Computed values

Task: estimate the r2SCAN meta-GGA result for CaY2S4 (Pnma).
Answer: dimensionless Fröhlich coupling strength for electrons 1.56, polaron binding energy E_pol (electron) 64 meV, polaron effective mass m*p (electron) 0.70 m_e, hole Fröhlich coupling constant 2.10 and polaronic binding energy of a hole 89 meV

Q: What does r2SCAN meta-GGA give for HfCoSi (Cmcm)?
A: The N(EF) with SOC is 0.38 per eV per atom and the cohesive energy including spin-orbit coupling is 5.86 eV atom⁻¹.

As measured, C14H12F4I2N2 (P21/c) has a volume of 12.43 Å³/atom (123 K, diffraction).
Task: estimate the r²SCAN+D3(BJ) result for C14H12F4I2N2 (P2_1/c).
Answer: volume per atom 11.7 Å3/atom

Task: estimate the r²SCAN+rVV10 result for C14H11Cl2NO (P-1).
Answer: formation enthalpy -0.10 eV atom⁻¹

Task: estimate the r²SCAN+U, with PBEsol+U's ε∞ result for double perovskite NiMnIn2O6.
Answer: highest Γ-point phonon frequency including LO–TO splitting 677 cm-1 and largest principal refractive index 2.68

Task: estimate the HSE06 + spin-orbit coupling result for ordered Hg0.5Zn0.5S (P-4m2).
Answer: ratio of electrical conductivity to relaxation time at 900 K without doping 0.00042 ×10¹⁸ per Ω m s

Q: What does r2SCAN meta-GGA give for the (111) Ta2Ge surface (I4/mcm)?
A: The E_vac − EF is 4.08 eV.

Q: What does r²SCAN + spin-orbit coupling give for BaBiO(BO3) (C2/m)?
A: The energy separation of the spin-split valence bands is 0.00 meV, the linear spin-splitting coefficient for holes is 0.00 eV Å, the conduction-band spin splitting is 0.00 meV and the SOC-induced spin-splitting parameter α (conduction band) is 0.00 eV Å.

Q: What does DFT (PBEsol) give for Cu3In (Pmmn)?
A: The formation enthalpy is 0.00 eV atom⁻¹.

Q: What does r2SCAN meta-GGA give for Sr3Al3NbSi2O14 (P321) (temp. 300 K)?
A: The lattice thermal conductivity (kL) is 2.6 W m-1 K-1, the phonon thermal conductivity of the isotopically pure crystal is 2.6 W m-1 K-1, the lattice contribution to the thermal conductivity with 100 nm grains is 2.2 W m-1 K-1, the thermal diffusivity of the lattice is 1.2 mm²/s, the volumetric heat capacity at constant volume is 2.26 MJ/(m³ K) and the heat-capacity-weighted anharmonic linewidth (% of frequency) is 2.1.

Task: estimate the r2SCAN meta-GGA result for Mg4RhIrSn2 (P-6m2).
Answer: principal EFG component Vzz at the Rh site -2.11 ×10²¹ V/m² and asymmetry parameter η of the Rh EFG tensor 0.00

Task: estimate the r²SCAN+rVV10 result for a-Ga7Te78Se15 (at.%) (remark: a learned potential made the glass).
Answer: mass density (ρ) 5.482 g/cm^3, Young's modulus (Y) 18.679 GPa, average coordination number Z 2.377, bond length (mean) 2.726 Å and formation energy E_f 0.010 eV atom⁻¹

Q: What does r²SCAN+rVV10 give for BaBiInBr6 (P-31c)?
A: The calculated minimum vertical gap between the valence and conduction bands is 2.48 eV and the calculated band gap including spin-orbit coupling is 1.44 eV.

Q: What does DFT-LDA give for TiRuNiAl (F-43m)?
A: The lowest zone-center optical phonon frequency (negative if imaginary) is 200.1 cm-1.

Task: estimate the r²SCAN+rVV10 result for a-Ga17Ge45Te12Se26 (at.%) (remark: a learned potential made the glass; its conductivities tend to be high).
Answer: glass-limit thermal conductivity at 300 K from Cahill's formula 0.44 W m-1 K-1, Cahill-Pohl minimum thermal conductivity at high temperature 0.46 W m-1 K-1, vL 3.41 km s⁻¹ and shear wave velocity 1.93 km s⁻¹

Q: What does r2SCAN meta-GGA give for Cd2(OH)3Cl (Pnma) (remark: without LO-TO splitting)?
A: The maximum zone-center phonon frequency (no LO-TO splitting) is 3758 cm-1.

Task: estimate the r²SCAN with HSE06 band edges result for silicon(100) contacted by divanadium carbide (remark: this method failed its lab check).
Answer: electron barrier height 0.38 eV and hole barrier height 0.74 eV

Task: estimate the r²SCAN+rVV10 result for Cu2MnSiTe4 (I-42m) (remark: without LO-TO splitting).
Answer: maximum zone-center phonon frequency (no LO-TO splitting) 349 cm-1

Q: What does r2SCAN meta-GGA give for In2Ga2AsP2Sb (P2) ((100)-plane biaxial strain: -1%)?
A: The length of lattice vector a is 5.934 Å, the b-axis length is 5.872 Å, the c-axis length is 5.831 Å, the calculated density is 5.130 g/cm^3, the average nearest-neighbour interatomic distance is 2.484 Å and the minimum first-shell distance around In is 2.564 Å.

Q: What does r2SCAN meta-GGA give for Ba2Pd6SnAs (R-3m)?
A: The electronic density of states at the Fermi level N(EF) is 0.43 per eV per atom.

Q: What does r²SCAN+rVV10 give for SrBi2O4(100) [C2/m] on top of silica(100) [I-42d]?
A: The shortest distance across the interface is 1.59 Å.

Task: estimate the DFT (PBEsol) result for TaNb4CN4 (I4mm).
Answer: calculated band gap 0.00 eV

Q: What does r²SCAN+rVV10 give for Tl2BaTe2 (R-3m) (temperature: 300)?
A: The c-axis lattice thermal conductivity at 300 K from the Boltzmann transport equation with r2SCAN is 0.70 W m-1 K-1.

Task: estimate the r2SCAN meta-GGA result for ZrIn2Sb (P4mm).
Answer: electronic density of states at the Fermi level N(EF) 0.41 per eV per atom

Q: What does r²SCAN+rVV10 give for HoSb (Fm-3m)?
A: The N(EF) with SOC is 0.11 per eV per atom.

Task: estimate the r²SCAN+rVV10 result for La3Sb2S (Immm).
Answer: average net Bader charge per La atom 1.59 e, average net Bader charge per Sb atom -1.65 e and average net Bader charge per S atom -1.48 e

Task: estimate the r²SCAN+rVV10 result for K2LuHfO3N (Pmn2_1).
Answer: volume per atom 14.7 Å3/atom

Q: What does r²SCAN+U give for RbUMoO6 (Imma)?
A: The U magnetic moment is 0.13 Bohr magnetons and the Mo magnetic moment is 0.51 Bohr magnetons.

Task: estimate the r²SCAN+rVV10 result for K2NaCaCl5 (Cmc21).
Answer: convex hull distance ΔE_hull 36 meV/atom, E_coh 3.72 eV atom⁻¹ and calculated density 2.15 g/cm^3

In experiments on CoPt (P4/mmm), the ordered moment is 1.7 μB (for Co, on a powder).
Q: What does optB88-vdW give for L10 CoPt (P4/mmm)?
A: The mean density of states in a window of roughly ±0.2 eV centred on EF is 1.151 states/eV per atom, the mean Fermi speed is 3.795 10⁵ m/s, the electron spin polarization in an energy window around EF is -63.58 % and the largest on-site spin moment is 1.838 Bohr magnetons.

Task: estimate the r2SCAN meta-GGA result for YRhP (I4_1md).
Answer: stiffness matrix element C11 186 GPa, stiffness matrix element C12 98.5 GPa, stiffness matrix element C13 125 GPa, stiffness matrix element C33 230 GPa, stiffness matrix element C44 45.4 GPa and stiffness matrix element C66 55.8 GPa

Q: What does HSE06 hybrid DFT give for Tl2BaNbCl8 (P2/m)?
A: The magnitude of the largest Nb magnetic moment within atomic spheres is 0.63 Bohr magnetons.